Computed values

Task: estimate the Boltzmann equation in r2SCAN result for ZrBa2F8 [Pnma, #62].
Answer: share of the lattice thermal conductivity that is tunnelling between modes at 300 K by the Boltzmann equation in r2SCAN 35.76 %, ratio of the best direction's lattice thermal conductivity to the worst's at 300 K by the Boltzmann equation in r2SCAN 1.57, lattice thermal conductivity in its worst direction at 300 K by the Boltzmann equation in r2SCAN 0.88 W/(m K), mean width of the phonons, as a share of their frequency, at 300 K by the Boltzmann equation in r2SCAN 5.53 % and mean lattice thermal conductivity in r2SCAN at 300 K 1.18 W/(m K)

Task: estimate the Boltzmann equation in r2SCAN result for Cd3Mg2Se5 [I-4m2, #119].
Answer: share of the lattice thermal conductivity that is tunnelling between modes at 300 K by the Boltzmann equation in r2SCAN 1.81 %, ratio of the best direction's lattice thermal conductivity to the worst's at 300 K by the Boltzmann equation in r2SCAN 1.41, lattice thermal conductivity in its worst direction at 300 K by the Boltzmann equation in r2SCAN 4.31 W/(m K), mean width of the phonons, as a share of their frequency, at 300 K by the Boltzmann equation in r2SCAN 1.40 % and mean lattice thermal conductivity in r2SCAN at 300 K 5.47 W/(m K)

Q: What does Boltzmann equation in r2SCAN+D4 give for bismuth tellurobromide [P3m1, #156]?
A: The share of the lattice thermal conductivity that is tunnelling between modes at 300 K by the Boltzmann equation in r2SCAN is 1.49 %, the mean lattice thermal conductivity at 300 K by the Boltzmann equation in r2SCAN is 2.29 W/(m K), the mean width of the phonons, as a share of their frequency, in r2SCAN with dispersion forces at 300 K is 2.5 %, the lattice thermal conductivity in its worst direction at 300 K by the Boltzmann equation in r2SCAN is 0.68 W/(m K) and the ratio of the lattice thermal conductivity in r2SCAN with dispersion forces at 300 K in the best direction to that in the worst is 4.58.
Measurements on BiTeBr (P3m1) find a thermal conductivity of 1.3 W/(m K) (295 K, less the electrons' part, experimental lattice part).

Q: What does Boltzmann equation in r2SCAN give for crednerite (MnCuO2)?
A: The share of the lattice thermal conductivity that is tunnelling between modes at 300 K by the Boltzmann equation in r2SCAN is 0.55 % and the mean width of the phonons, as a share of their frequency, in r2SCAN at 300 K is 1.9 %.

Task: estimate the Boltzmann equation in r2SCAN result for Mg2TeO5 [C2/c, #15].
Answer: share of the lattice thermal conductivity that is tunnelling between modes at 300 K by the Boltzmann equation in r2SCAN 4.63 %, ratio of the best direction's lattice thermal conductivity to the worst's at 300 K by the Boltzmann equation in r2SCAN 1.58, lattice thermal conductivity in its worst direction at 300 K by the Boltzmann equation in r2SCAN 8.62 W/(m K), mean width of the phonons, as a share of their frequency, at 300 K by the Boltzmann equation in r2SCAN 1.47 % and mean lattice thermal conductivity in r2SCAN at 300 K 10.44 W/(m K)

Q: What does Boltzmann equation in r2SCAN give for ZnAlSbTe [R3m]?
A: The share of the lattice thermal conductivity that is tunnelling between modes at 300 K by the Boltzmann equation in r2SCAN is 0.27 %, the ratio of the best direction's lattice thermal conductivity to the worst's at 300 K by the Boltzmann equation in r2SCAN is 1.12, the lattice thermal conductivity in its worst direction at 300 K by the Boltzmann equation in r2SCAN is 14.41 W/(m K), the mean width of the phonons, as a share of their frequency, in r2SCAN at 300 K is 0.7 % and the mean lattice thermal conductivity in r2SCAN at 300 K is 15.56 W/(m K).

Q: What does Boltzmann equation in r2SCAN+rVV10 give for Cu2InAlTe4 [I-4]?
A: The share of the lattice thermal conductivity that is tunnelling between modes at 300 K by the Boltzmann equation in r2SCAN is 0.89 %, the ratio of the best direction's lattice thermal conductivity to the worst's at 300 K by the Boltzmann equation in r2SCAN is 1.07, the lattice thermal conductivity in its worst direction at 300 K by the Boltzmann equation in r2SCAN is 7.88 W/(m K), the mean width of the phonons, as a share of their frequency, at 300 K by the Boltzmann equation in r2SCAN is 1.18 % and the mean lattice thermal conductivity at 300 K by the Boltzmann equation in r2SCAN is 8.27 W/(m K).

Q: What does Boltzmann equation in r2SCAN give for KInSb3P [Pnma]?
A: The share of the lattice thermal conductivity that is tunnelling between modes at 300 K by the Boltzmann equation in r2SCAN is 5.55 % and the mean width of the phonons, as a share of their frequency, at 300 K by the Boltzmann equation in r2SCAN is 1.82 %.

Q: What does Boltzmann equation in r2SCAN give for ZnGeTeO6 [P321, #150]?
A: The share of the lattice thermal conductivity that is tunnelling between modes at 300 K by the Boltzmann equation in r2SCAN is 8.49 %, the ratio of the best direction's lattice thermal conductivity to the worst's at 300 K by the Boltzmann equation in r2SCAN is 1.19, the lattice thermal conductivity in r2SCAN at 300 K in the worst direction is 6.50 W/(m K), the mean width of the phonons, as a share of their frequency, at 300 K by the Boltzmann equation in r2SCAN is 1.53 % and the mean lattice thermal conductivity at 300 K by the Boltzmann equation in r2SCAN is 6.89 W/(m K).

Q: What does Boltzmann equation in r2SCAN give for AsPO5 [P4_12_12, #92]?
A: The share of the lattice thermal conductivity that is tunnelling between modes at 300 K by the Boltzmann equation in r2SCAN is 4.68 %, the ratio of the best direction's lattice thermal conductivity to the worst's at 300 K by the Boltzmann equation in r2SCAN is 2.53, the lattice thermal conductivity in its worst direction at 300 K by the Boltzmann equation in r2SCAN is 6.13 W/(m K), the mean width of the phonons, as a share of their frequency, at 300 K by the Boltzmann equation in r2SCAN is 1.30 % and the mean lattice thermal conductivity in r2SCAN at 300 K is 9.26 W/(m K).

Q: What does Boltzmann equation in r2SCAN give for magnesium orthovanadate [R-3m, #166]?
A: The share of the lattice thermal conductivity that is tunnelling between modes at 300 K by the Boltzmann equation in r2SCAN is 5.22 %, the ratio of the best direction's lattice thermal conductivity to the worst's at 300 K by the Boltzmann equation in r2SCAN is 1.18, the lattice thermal conductivity in its worst direction at 300 K by the Boltzmann equation in r2SCAN is 8.70 W/(m K), the mean width of the phonons, as a share of their frequency, at 300 K by the Boltzmann equation in r2SCAN is 1.48 % and the mean lattice thermal conductivity at 300 K by the Boltzmann equation in r2SCAN is 9.22 W/(m K).

Q: What does Boltzmann equation in r2SCAN+rVV10 give for CoNbO4 [C2/m]?
A: The share of the lattice thermal conductivity that is tunnelling between modes at 300 K by the Boltzmann equation in r2SCAN is 1.03 %, the ratio of the best direction's lattice thermal conductivity to the worst's at 300 K by the Boltzmann equation in r2SCAN is 1.34, the lattice thermal conductivity in its worst direction at 300 K by the Boltzmann equation in r2SCAN is 23.74 W/(m K), the mean width of the phonons, as a share of their frequency, at 300 K by the Boltzmann equation in r2SCAN is 0.75 % and the mean lattice thermal conductivity in r2SCAN with dispersion forces at 300 K is 26.8 W/(m K).

Q: What does Boltzmann equation in r2SCAN give for Mg6SiO8 [Fm-3m, #225]?
A: The share of the lattice thermal conductivity that is tunnelling between modes at 300 K by the Boltzmann equation in r2SCAN is 4.36 %, the ratio of the best direction's lattice thermal conductivity to the worst's at 300 K by the Boltzmann equation in r2SCAN is 1.00, the lattice thermal conductivity in its worst direction at 300 K by the Boltzmann equation in r2SCAN is 16.98 W/(m K), the mean width of the phonons, as a share of their frequency, at 300 K by the Boltzmann equation in r2SCAN is 1.04 %, the mean lattice thermal conductivity at 300 K by the Boltzmann equation in r2SCAN is 16.98 W/(m K) and the mean lattice thermal conductivity in r2SCAN at 300 K in grains of 50 nm is 9.1 W/(m K).

Task: estimate the Boltzmann equation in r2SCAN+rVV10 result for MgCd2ZnTe4 [I-4].
Answer: share of the lattice thermal conductivity that is tunnelling between modes at 300 K by the Boltzmann equation in r2SCAN 1.55 %, ratio of the best direction's lattice thermal conductivity to the worst's at 300 K by the Boltzmann equation in r2SCAN 1.09, lattice thermal conductivity in r2SCAN with dispersion forces at 300 K in the worst direction 4.43 W/(m K), mean width of the phonons, as a share of their frequency, at 300 K by the Boltzmann equation in r2SCAN 1.47 % and mean lattice thermal conductivity at 300 K by the Boltzmann equation in r2SCAN 4.71 W/(m K)

Q: What does Boltzmann equation in r2SCAN+rVV10 give for Bi2Sr2Te5 [P-3m1, #164]?
A: The share of the lattice thermal conductivity that is tunnelling between modes at 300 K by the Boltzmann equation in r2SCAN is 7.95 %, the ratio of the best direction's lattice thermal conductivity to the worst's at 300 K by the Boltzmann equation in r2SCAN is 2.72, the lattice thermal conductivity in r2SCAN with dispersion forces at 300 K in the worst direction is 0.79 W/(m K), the mean width of the phonons, as a share of their frequency, in r2SCAN with dispersion forces at 300 K is 1.7 % and the mean lattice thermal conductivity at 300 K by the Boltzmann equation in r2SCAN is 1.69 W/(m K).